Calculated properties

We ran r2SCAN on orthorhombic TiTe (Pnma) and found that its volume is 22.5 Å³/atom. Experimentally, TiTe (P63/mmc) has a volume of 20.34 Å³/atom (diffraction).